First-principles data

tetragonal Pd2PtS3 (P-4m2, no. 115), temperature: 300 / Boltzmann equation in PET-MAD, on a structure that the potential relaxed and DFT didn't / Tr(κL)/3 at 300 K (BTE, ML interatomic potential): 30.63 W/mK / largest eigenvalue of the κl tensor at 300 K (MLIP + BTE): 36.64 W/mK / phonon thermal conductivity κph in the direction where it is lowest, from the Boltzmann equation with an ML potential at 300 K: 18.61 W/mK / highest-to-lowest directional ratio of lattice thermal conductivity κl at 300 K obtained by solving the BTE with a machine learning potential (MLP): 1.97 / average isotopically pure lattice thermal conductivity at 300 K (BTE, machine-learning potential): 32.82 W/mK / phonon ⟨Γ/ω⟩ at 300 K (MLIP, BTE): 0.36 %
Cu3TaTe2Se2 (F-43m), temperature: 300 / Boltzmann equation in PET-MAD, on a structure that the potential relaxed and DFT didn't / Tr(κL)/3 at 300 K (BTE, ML interatomic potential): 4.54 W/mK / largest eigenvalue of the κl tensor at 300 K (MLIP + BTE): 4.54 W/mK / phonon thermal conductivity κph in the direction where it is lowest, from the Boltzmann equation with an ML potential at 300 K: 4.54 W/mK / highest-to-lowest directional ratio of lattice thermal conductivity κl at 300 K obtained by solving the BTE with a machine learning potential (MLP): 1.00 / average isotopically pure lattice thermal conductivity at 300 K (BTE, machine-learning potential): 4.59 W/mK / phonon ⟨Γ/ω⟩ at 300 K (MLIP, BTE): 1.91 %
orthorhombic Cr2TiO8 (Pnnm, no. 58), temperature: 300 / Boltzmann equation in PET-MAD, on a structure that the potential relaxed and DFT didn't / Tr(κL)/3 at 300 K (BTE, ML interatomic potential): 1.53 W/mK / largest eigenvalue of the κl tensor at 300 K (MLIP + BTE): 2.01 W/mK / phonon thermal conductivity κph in the direction where it is lowest, from the Boltzmann equation with an ML potential at 300 K: 1.09 W/mK / highest-to-lowest directional ratio of lattice thermal conductivity κl at 300 K obtained by solving the BTE with a machine learning potential (MLP): 1.86 / average isotopically pure lattice thermal conductivity at 300 K (BTE, machine-learning potential): 1.53 W/mK / phonon ⟨Γ/ω⟩ at 300 K (MLIP, BTE): 6.80 %
rhombohedral Cu3Au3Ta2Te8 (R3m, no. 160), temperature: 300 / Boltzmann equation in PET-MAD, on a structure that the potential relaxed and DFT didn't / Tr(κL)/3 at 300 K (BTE, ML interatomic potential): 2.02 W/mK / average isotopically pure lattice thermal conductivity at 300 K (BTE, machine-learning potential): 2.03 W/mK / phonon ⟨Γ/ω⟩ at 300 K (MLIP, BTE): 3.17 % / coherence fraction κC/κL at 300 K (MLIP, BTE): 3.16 % / relative contribution of four-phonon processes to the scattering of heat-carrying modes at 300 K, from the Boltzmann transport equation with a machine-learned potential: 11.5 % / mean free path above which phonons carry half of the heat at 300 K (Boltzmann transport, machine-learned potential): 134.5 nm
hexagonal LaGeAsO6 (P-6c2, no. 188), temperature: 300 / Boltzmann equation in PET-MAD, on a structure that the potential relaxed and DFT didn't / Tr(κL)/3 at 300 K (BTE, ML interatomic potential): 11.55 W/mK / largest eigenvalue of the κl tensor at 300 K (MLIP + BTE): 12.62 W/mK / phonon thermal conductivity κph in the direction where it is lowest, from the Boltzmann equation with an ML potential at 300 K: 9.41 W/mK / highest-to-lowest directional ratio of lattice thermal conductivity κl at 300 K obtained by solving the BTE with a machine learning potential (MLP): 1.34 / average isotopically pure lattice thermal conductivity at 300 K (BTE, machine-learning potential): 11.62 W/mK / phonon ⟨Γ/ω⟩ at 300 K (MLIP, BTE): 1.11 %
trigonal tin(IV) selenide (P-3m1, no. 164), temperature: 300 / Boltzmann equation in PET-MAD, on a structure that the potential relaxed and DFT didn't / Tr(κL)/3 at 300 K (BTE, ML interatomic potential): 5.09 W/mK / largest eigenvalue of the κl tensor at 300 K (MLIP + BTE): 7.30 W/mK / phonon thermal conductivity κph in the direction where it is lowest, from the Boltzmann equation with an ML potential at 300 K: 0.65 W/mK / highest-to-lowest directional ratio of lattice thermal conductivity κl at 300 K obtained by solving the BTE with a machine learning potential (MLP): 11.20 / average isotopically pure lattice thermal conductivity at 300 K (BTE, machine-learning potential): 5.17 W/mK / phonon ⟨Γ/ω⟩ at 300 K (MLIP, BTE): 1.96 %; vs experimental value: thermal conductivity = 0.9 W/(m K) (single crystal, along c, 300 K, laser flash)
tetragonal CdZn3O4 (P-4m2, no. 115), temperature: 300 / Boltzmann equation in PET-MAD, on a structure that the potential relaxed and DFT didn't / Tr(κL)/3 at 300 K (BTE, ML interatomic potential): 10.61 W/mK / largest eigenvalue of the κl tensor at 300 K (MLIP + BTE): 13.52 W/mK / phonon thermal conductivity κph in the direction where it is lowest, from the Boltzmann equation with an ML potential at 300 K: 4.81 W/mK / highest-to-lowest directional ratio of lattice thermal conductivity κl at 300 K obtained by solving the BTE with a machine learning potential (MLP): 2.81 / average isotopically pure lattice thermal conductivity at 300 K (BTE, machine-learning potential): 11.31 W/mK / phonon ⟨Γ/ω⟩ at 300 K (MLIP, BTE): 1.14 %
Rb2VF4 (I4/mmm), temperature: 300 / Boltzmann equation in PET-OMat, on a structure that the potential relaxed and DFT didn't / Tr(κL)/3 at 300 K (BTE, ML interatomic potential): 1.67 W/mK / largest eigenvalue of the κl tensor at 300 K (MLIP + BTE): 1.98 W/mK / phonon thermal conductivity κph in the direction where it is lowest, from the Boltzmann equation with an ML potential at 300 K: 1.06 W/mK / highest-to-lowest directional ratio of lattice thermal conductivity κl at 300 K obtained by solving the BTE with a machine learning potential (MLP): 1.88 / average isotopically pure lattice thermal conductivity at 300 K (BTE, machine-learning potential): 1.68 W/mK / phonon ⟨Γ/ω⟩ at 300 K (MLIP, BTE): 7.50 %
rhombohedral CuVO2 (R-3m, no. 166), temperature: 300 / Boltzmann equation in PET-OMat, on a structure that the potential relaxed and DFT didn't / Tr(κL)/3 at 300 K (BTE, ML interatomic potential): 16.52 W/mK / largest eigenvalue of the κl tensor at 300 K (MLIP + BTE): 23.55 W/mK / phonon thermal conductivity κph in the direction where it is lowest, from the Boltzmann equation with an ML potential at 300 K: 13.01 W/mK / highest-to-lowest directional ratio of lattice thermal conductivity κl at 300 K obtained by solving the BTE with a machine learning potential (MLP): 1.81 / average isotopically pure lattice thermal conductivity at 300 K (BTE, machine-learning potential): 16.64 W/mK / phonon ⟨Γ/ω⟩ at 300 K (MLIP, BTE): 5.51 %
Cd5Te4S (I-4), temperature: 300 / Boltzmann equation in PET-MAD, on a structure that the potential relaxed and DFT didn't / Tr(κL)/3 at 300 K (BTE, ML interatomic potential): 3.88 W/mK / largest eigenvalue of the κl tensor at 300 K (MLIP + BTE): 4.09 W/mK / phonon thermal conductivity κph in the direction where it is lowest, from the Boltzmann equation with an ML potential at 300 K: 3.45 W/mK / highest-to-lowest directional ratio of lattice thermal conductivity κl at 300 K obtained by solving the BTE with a machine learning potential (MLP): 1.19 / average isotopically pure lattice thermal conductivity at 300 K (BTE, machine-learning potential): 3.91 W/mK / phonon ⟨Γ/ω⟩ at 300 K (MLIP, BTE): 2.78 %
MgAl3SiAs5 (P1), temperature: 300 / Boltzmann equation in PET-MAD, on a structure that the potential relaxed and DFT didn't / Tr(κL)/3 at 300 K (BTE, ML interatomic potential): 33.72 W/mK / largest eigenvalue of the κl tensor at 300 K (MLIP + BTE): 34.44 W/mK / phonon thermal conductivity κph in the direction where it is lowest, from the Boltzmann equation with an ML potential at 300 K: 32.88 W/mK / highest-to-lowest directional ratio of lattice thermal conductivity κl at 300 K obtained by solving the BTE with a machine learning potential (MLP): 1.05 / average isotopically pure lattice thermal conductivity at 300 K (BTE, machine-learning potential): 33.91 W/mK / phonon ⟨Γ/ω⟩ at 300 K (MLIP, BTE): 0.38 %
orthorhombic MgCdS2 (Pmn21, no. 31), temperature: 300 / Boltzmann equation in PET-MAD, on a structure that the potential relaxed and DFT didn't / Tr(κL)/3 at 300 K (BTE, ML interatomic potential): 6.81 W/mK / largest eigenvalue of the κl tensor at 300 K (MLIP + BTE): 8.87 W/mK / phonon thermal conductivity κph in the direction where it is lowest, from the Boltzmann equation with an ML potential at 300 K: 3.43 W/mK / highest-to-lowest directional ratio of lattice thermal conductivity κl at 300 K obtained by solving the BTE with a machine learning potential (MLP): 2.59 / average isotopically pure lattice thermal conductivity at 300 K (BTE, machine-learning potential): 7.09 W/mK / phonon ⟨Γ/ω⟩ at 300 K (MLIP, BTE): 0.97 %
calcite-type aluminum orthoborate, temperature: 300, grain: 20 / Boltzmann equation in PET-MAD, on a structure that the potential relaxed and DFT didn't / Tr(κL)/3 at 300 K (BTE, ML interatomic potential): 40.62 W/mK / largest eigenvalue of the κl tensor at 300 K (MLIP + BTE): 41.03 W/mK / phonon thermal conductivity κph in the direction where it is lowest, from the Boltzmann equation with an ML potential at 300 K: 39.82 W/mK / highest-to-lowest directional ratio of lattice thermal conductivity κl at 300 K obtained by solving the BTE with a machine learning potential (MLP): 1.03 / average isotopically pure lattice thermal conductivity at 300 K (BTE, machine-learning potential): 41.20 W/mK / phonon ⟨Γ/ω⟩ at 300 K (MLIP, BTE): 0.59 %
cubic Fe4B6O13 (I-43m, no. 217), temperature: 300, grain: 20 / Boltzmann equation in PET-OMat, on a structure that the potential relaxed and DFT didn't / Tr(κL)/3 at 300 K (BTE, ML interatomic potential): 17.10 W/mK / largest eigenvalue of the κl tensor at 300 K (MLIP + BTE): 17.10 W/mK / phonon thermal conductivity κph in the direction where it is lowest, from the Boltzmann equation with an ML potential at 300 K: 17.10 W/mK / highest-to-lowest directional ratio of lattice thermal conductivity κl at 300 K obtained by solving the BTE with a machine learning potential (MLP): 1.00 / average isotopically pure lattice thermal conductivity at 300 K (BTE, machine-learning potential): 17.25 W/mK / phonon ⟨Γ/ω⟩ at 300 K (MLIP, BTE): 1.01 %